Computed values

| Formula | Space group | System | Functional | Remark | Heat of formation [eV per atom] | experiment |
|---|---|---|---|---|---|---|
| Y6SnSb5 | C2/m | - | r2SCAN+rVV10 | - | -1.3 | - |
| ScOsSi | P-62m | spin polarisation off | r²SCAN | - | -0.9 | - |
| BaY2Se3 | P-3m1 | - | r²SCAN | - | -2.1 | - |
| YGa2 | P6/mmm | - | r²SCAN | - | -0.8 | formation enthalpy = -204 kJ/mol (by direct synthesis calorimetry) |
| SrSbF5 | Pbcm | - | r2SCAN+rVV10 | - | -3.3 | - |
| SrPt2SnGe | P4/nmm | - | r²SCAN | - | -0.9 | - |
| Mg3FeInN4 | Cc | - | r²SCAN | - | -0.5 | - |
| Ba2WAgO6 | C2/m | - | PBEsol | - | -2.2 | - |
| RbPu2O7 | Imma | - | r²SCAN | - | -2.4 | - |
| SnWS3Se | P3m1 | - | r2SCAN+rVV10 | - | -0.5 | - |
| LiBiHfS4 | Imma | - | r²SCAN | - | -1.3 | - |
| La4RhGe | P2_1/m | - | r²SCAN | - | -0.6 | - |
| AgSbS2 (silver antimony disulfide) | C2/c | - | r²SCAN | - | -0.2 | AgSbS2 (phase not stated): formation enthalpy = -103 kJ/mol (298 K, EMF) |
| ordered Cs1.5K0.5CuP | Pm | - | r2SCAN+rVV10 | - | -0.4 | - |
| antiperovskite Co3ZnN | - | - | r²SCAN | - | -0.1 | - |
| Rb2CrO3 | C2/c | - | r2SCAN+U | - | -2.0 | - |
| ZrNb2Al | P4/mmm | - | WC | - | -0.1 | - |
| ordered Hf0.75Ti0.25Fe2 | R3m | - | r²SCAN | - | -0.2 | - |
| URh2Ge2 | P4/nmm | - | r²SCAN | - | -0.7 | - |
| SrCu6As4 | I4/mmm | - | r²SCAN | - | -0.3 | - |
| Ag3Zn4F12 | Im-3 | - | r²SCAN | - | -2.1 | - |
| Zr3Bi2Sb | Cmcm | - | r2SCAN+rVV10 | - | -0.6 | - |
| PtSe2Cl6 | P-1 | - | rVV10 | - | -0.5 | - |
| VRuCoGa | P4mm | - | AM05 | doubtful: it includes the strain energy of another functional's geometry | -0.3 | - |
| LaIrGaSi | Cmcm | - | r²SCAN | - | -1.0 | - |
| Ba3CuNb2O9 (barium copper niobate) | C2/m | - | r2SCAN+U | - | -3.0 | - |
| Ti5Sn2B8 | P-3m1 | - | r²SCAN | - | -0.9 | - |
| Ba2SrIr3O12 | Cm | - | r²SCAN | - | -1.6 | - |
| SrCa2Ge | Cmcm | - | r²SCAN | - | -0.5 | - |
| ordered Ba0.5Sr0.5HfO3 | R3 | - | r2SCAN+D3(BJ)-ATM | - | -3.6 | - |
| ordered CuTe0.2S0.8 | P-3m1 | - | HSE06+D3 | - | -0.1 | - |
| Tl3HfF7 | R3m | - | r²SCAN | - | -2.9 | - |